{"compound": "CrBrCl2", "space_group": "C2/m", "method": "r²SCAN+rVV10", "computed band gap [eV]": 2.06}
{"compound": "TiMnSb", "space_group": "P4/nmm", "method": "r2SCAN", "sizes of spin moments (with spin-orbit coupling, Ti) [μB]": 1.01, "sizes of spin moments (with spin-orbit coupling, Mn) [μB]": 3.53}
{"compound": "β-AgBiSe2", "method": "HSE06 + spin-orbit coupling", "undoped carriers of each sign (300 K) [per cm³]": 7.5e+15, "undoped carriers of each sign (600 K) [per cm³]": 1.2e+18, "undoped carriers of each sign (900 K) [per cm³]": 9.1e+18}
{"compound": "Pt2CuAg", "space_group": "R-3m", "method": "r2SCAN", "remark": "metallic, and in good metals electrons carry most of the heat", "bulk over shear modulus": 2.92, "longitudinal sound speed [km/s]": 4.26, "transverse sound speed [km/s]": 2.07, "mean sound speed [km/s]": 2.32, "Debye temperature [K]": 282, "minimum lattice thermal conductivity [W/(m K)]": 0.77}
{"compound": "ZrTiCuZn", "space_group": "Pma2", "method": "r2SCAN", "plasma frequency [eV]": 2.06, "rms Fermi velocity [×10⁵ m/s]": 2.12, "resistivity times mean free path [×10⁻¹⁶ Ω m²]": 27.4, "lowest plasma frequency [eV]": 2.03, "highest plasma frequency [eV]": 2.11, "resistivity times mean free path along best axis [×10⁻¹⁶ Ω m²]": 23.8}
{"compound": "SrNpTaO6", "space_group": "P-31c", "method": "r²SCAN shifted to the HSE06 gap", "refractive index at long wavelengths": 1.97, "electronic permittivity": 3.88, "refractive index at 589 nm": 2.03, "birefringence at long wavelengths": 0.236, "birefringence at 589 nm": 0.284, "Abbe number": 17}
{"compound": "TaCuZn2", "space_group": "P4mm", "method": "r2SCAN", "field gradient Vzz (Ta) [×10²¹ V/m²]": 16.6, "field gradient's asymmetry (Ta)": 0.00, "quadrupole coupling size (Ta) [MHz]": 1270, "highest NQR line (Ta) [MHz]": 272, "field gradient Vzz (Cu) [×10²¹ V/m²]": -0.73, "field gradient's asymmetry (Cu)": 0.00}
{"compound": "CdBr3", "space_group": "C2", "method": "HSE06", "volume [Å³/atom]": 41.8}
{"compound": "HfZr2Ni3PdAs4", "space_group": "Pm", "method": "r2SCAN", "remark": "metallic, and in good metals electrons carry most of the heat", "bulk over shear modulus": 2.16, "longitudinal sound speed [km/s]": 5.14, "transverse sound speed [km/s]": 2.75, "mean sound speed [km/s]": 3.07, "Debye temperature [K]": 359, "minimum lattice thermal conductivity [W/(m K)]": 0.91}
{"compound": "La3Zn2Ga9", "space_group": "Immm", "method": "r2SCAN", "bulk modulus [GPa]": 73}
{"compound": "YScO3(001) [Pnma] covered by Sb2S3(100) [Pnma]", "method": "r²SCAN+rVV10", "work of separation [J/m²]": 0.69, "shortest distance across [Å]": 2.12, "interface dipole [eV]": 0.44}
{"compound": "YScTi2V2Ir4", "space_group": "C222", "method": "LDA", "density of states within about 0.2 eV of the Fermi level [states/eV per atom]": 0.779}
{"compound": "Mg2Au2Al3", "space_group": "C2/m", "method": "r2SCAN", "mean Bader basin volume (Mg) [Å³]": 6.6, "mean Bader basin volume (Au) [Å³]": 37.4, "mean Bader basin volume (Al) [Å³]": 12.9}
{"compound": "MoSi2-type Ti2Pd", "space_group": "I4/mmm", "method": "r²SCAN+rVV10", "volume [Å³/atom]": 15.8, "expt.": "volume = 16.00 Å³/atom (diffraction)"}
{"compound": "Cu3GaAl2Se6", "space_group": "C2", "method": "r2SCAN", "rms displacement along one axis (Al, 0 K) [pm]": 5.2, "rms displacement along one axis (Al, 300 K) [pm]": 9.6, "rms displacement along one axis (Cu, 0 K) [pm]": 5.4, "rms displacement along one axis (Cu, 300 K) [pm]": 12.9, "rms displacement along one axis (Ga, 0 K) [pm]": 4.4, "rms displacement along one axis (Ga, 300 K) [pm]": 9.8}
{"compound": "Sr3B6O11F2", "space_group": "P2_1", "system": "F self-interstitial, at the chemical potential limit most favorable to the defect", "method": "r²SCAN with HSE06 band edges", "formation energy with Fermi level at valence band top (charge 0) [eV]": 2.97, "formation energy with Fermi level at valence band top (charge -1) [eV]": 4.00}
{"compound": "SrMg22Zn6", "space_group": "Fm-3m", "method": "r2SCAN", "plasma frequency [eV]": 4.69, "rms Fermi velocity [×10⁵ m/s]": 6.68, "resistivity times mean free path [×10⁻¹⁶ Ω m²]": 16.8}
{"compound": "K2Na(O2)4", "space_group": "P-1", "method": "r2SCAN", "electrons per atom (filled shells, K 3p)": 6.0, "band centre from the valence band top (filled shells, K 3p) [eV]": -13.47, "electrons per atom (filled shells, O 2p)": 4.1, "band centre from the valence band top (filled shells, O 2p) [eV]": -5.17}
{"compound": "TiGe2(010) [Fddd] covered by Nb3B2(110) [P4/mbm]", "method": "r²SCAN+rVV10", "work of separation [J/m²]": 3.61, "shortest distance across [Å]": 2.60, "contact potential [eV]": 0.121}
{"compound": "Ti6Pt5Cu", "space_group": "C2/m", "method": "r2SCAN", "computed band gap [eV]": 0.00}
{"compound": "Rb4Cu2BiSb", "space_group": "Amm2", "method": "r²SCAN+rVV10", "energy above hull [meV/atom]": 59, "cohesive energy [eV/atom]": 2.44, "density [g/cm³]": 4.62, "formation energy with spin-orbit coupling [eV/atom]": -0.318}
{"compound": "Cr2NiPt6", "space_group": "Fmmm", "method": "r2SCAN", "resistivity times mean free path along worst axis [×10⁻¹⁶ Ω m²]": 16.5}
{"compound": "Mg3ZnSe4", "space_group": "R-3m", "method": "HISS+SOC", "mean electron mass [m_e]": 0.27}
{"compound": "SiC", "space_group": "Pbca", "method": "r2SCAN", "shear modulus [GPa]": 163, "Young's modulus [GPa]": 389, "expt.": "SiC (phase not stated): shear modulus = 170 GPa (polycrystal, 298 K), Young's modulus = 450 GPa (approximate)"}